[r2SCAN+rVV10] orthorhombic VInO4: volume = 13.3 Å³/atom; vs measured: volume = 13.53 Å³/atom (diffraction)
[PET-MAD-S 1.6 (machine-learned potential)] ZrPtS4 [I41md]: volume = 20.8 Å³/atom
[PET-OMat-S+D3(BJ) (machine-learned potential)] triclinic Mo4S6TeSe [P1]: volume = 18.6 Å³/atom
[r2SCAN] V5W4Cr [P4/mmm]: volume = 14.1 Å³/atom
[PBEsol+D3(BJ)] Mg3HgSe4 [P-43m]: volume = 26.6 Å³/atom
[r2SCAN+rVV10] ScZrBi2 [Pnnm]: volume = 27.1 Å³/atom
[rev-vdW-DF2] tetragonal Ni2RuMo [I4/mmm]: volume = 12.5 Å³/atom
[HSE06] tetragonal Mn4Mg4Si3Ge [I4mm] (remark: not the ground state; doubtful): volume = 18.1 Å³/atom
[r2SCAN] tetragonal Co3Zr2Y [P4/mmm]: volume = 17.4 Å³/atom
[r2SCAN] tetragonal InPd2Y3 [P4/mmm]: volume = 23.2 Å³/atom
[r2SCAN] rhombohedral Al15HoCa4 [R-3m]: volume = 19.4 Å³/atom
[HSE12] tetragonal CuNa4RbO2Se [P4/mmm]: volume = 21.8 Å³/atom
[PBEsol] monoclinic Sn4AsI5 [C2/m]: volume = 35.9 Å³/atom
[r2SCAN] tetragonal TiCrPtO6 [P42nm]: volume = 10.3 Å³/atom
[HISS] Ag2CuAl2 [I4/mmm]: volume = 15.8 Å³/atom
[HSE06+D3(BJ)] monoclinic C2H12Ga2N2 [P21/c]: volume = 9.4 Å³/atom
[LDA] monoclinic PtSn2S3Se3 [Cm], at 3 GPa (remark: doubtful: it relaxed to a cell whose proportions differ from the given one's by over 8%): volume = 20.3 Å³/atom
[PBEsol] orthorhombic NiCoFe2 [Pmmm]: volume = 10.8 Å³/atom
[AM05] rhombohedral NiPdF6 [R-3], spins parallel: volume = 11.4 Å³/atom
[r2SCAN] tetragonal CuIr2Ni [I-4m2]: volume = 12.7 Å³/atom
[r2SCAN] Mn5Ge3 [I4/mcm]: volume = 14.1 Å³/atom
[r2SCAN] Pd8As2Se [C2/m]: volume = 15.7 Å³/atom
[r2SCAN] cubic Ga12PdU4 [Im-3m]: volume = 18.8 Å³/atom
[MACE-MPA-0 (machine-learned potential)] CaZnOS [Cmc21]: volume = 17.7 Å³/atom
[MS2] hexagonal SnGa [P-6m2]: volume = 22.3 Å³/atom
[PBEsol] monoclinic NbAlO4 [C2/c]: volume = 9.4 Å³/atom
[PBEsol] tetragonal CuAuSrGe2 [I-4m2]: volume = 19.5 Å³/atom
[r2SCAN+rVV10] orthorhombic MnBi2Cs2S5 [Pnma]: volume = 29.8 Å³/atom
[r2SCAN] cubic AlZn2Mo3N [Fd-3m]: volume = 12.8 Å³/atom
[r2SCAN] orthorhombic Ca2SrH6 [Immm]: volume = 14.4 Å³/atom
[r2SCAN+rVV10] Sr4SiAt4 [C2/m]: volume = 42.0 Å³/atom
[PBEsol] Sc4SiGe3 [Cm], Imm2 order: volume = 18.4 Å³/atom